formula & space group & case & theory & remark & result & expt. \\
\hline
PbCl4 & C2/c, #15 & - & HSE06+D3(BJ) & - & atomic volume 30.2 Å3/atom & volume = 30.40 Å³/atom (150 K, diffraction) \\
cubic Laves phase YCo2 & Fd-3m & - & PBEsol & - & atomic volume 14.6 Å3/atom & volume = 15.65 Å³/atom (diffraction) \\
Sr2NiGe2 & C2/m, #12 & - & r2SCAN & - & intraband plasma frequency 3.11 eV; Fermi velocity v_F (rms) 3.87 ×10⁵ m/s; bulk resistivity × electron mean free path 22.0 ×10⁻¹⁶ Ω m²; minimum unscreened plasma frequency 1.82 eV; highest plasma frequency ω_p in any direction 4.02 eV; ρλ product along the best axis 13.3 ×10⁻¹⁶ Ω m² & - \\
Hg2GeSiAs4 & I-4 & Al on Ge's site, in the growth that favours it most & r2SCAN+rVV10 with HSE06 band edges & - & formation energy E_f of the defect with charge 0 for a Fermi level at the top of the valence band 0.37 eV; formation energy E_f of the defect with charge -1 for a Fermi level at the top of the valence band 0.41 eV & - \\
Eu5Zr3S12 & P-62m & - & r2SCAN & - & ρλ product along the least favorable axis 216 ×10⁻¹⁶ Ω m²; spin polarization P of the electric current 100 % & - \\
ordered Ge0.375Si0.625 & P-4m2, #115 & V_Si^0 defect (next to 2 Ge and 2 Si), 32-site supercell & HSE06 & - & calculated occupied-unoccupied gap 0.000 eV & - \\
antiperovskite Gd3AlC & - & -1.2% biaxial strain parallel to (001) & PBEsol & without LO-TO splitting & ω_max(Γ) 291 cm-1 & - \\
SrB5O7F3 & Cmc2_1, #36 & - & r2SCAN & signs depend on the cell's orientation & piezoelectric stress coefficient e15 0.06 C/m²; piezoelectric stress coefficient e24 0.03 C/m²; piezoelectric stress coefficient e31 -0.05 C/m²; piezoelectric stress coefficient e32 0.21 C/m²; piezoelectric stress coefficient e33 0.34 C/m² & - \\
YScW4 & F-43m, #216 & - & r2SCAN & - & Fermi-level density of states 1.04 per eV per atom & - \\
SrCa2MgAg4 & R-3m, #166 & - & r2SCAN & metallic, and in good metals electrons carry most of the heat & B/G ratio 3.45; v_l 2.88 km/s; sound velocity v_T (shear mode) 1.32 km/s; average acoustic velocity 1.49 km/s; Debye temperature (Θ_D) 151 K; κ_L,min 0.36 W m-1 K-1 & - \\
layered double perovskite La2CuSnO6 & - & - & HSE06 & - & calculated minimum vertical gap between the valence and conduction bands 3.36 eV; calculated E_gap with SO coupling 3.28 eV & - \\
BiGaO3 & Pmc2_1, #26 & evaluated at temperature T = 300 K & r2SCAN & - & median mean free path of heat-carrying phonons 15 nm; median group velocity of heat-carrying phonons 2.4 km/s; median relaxation time τ of the heat carriers 6.1 ps & - \\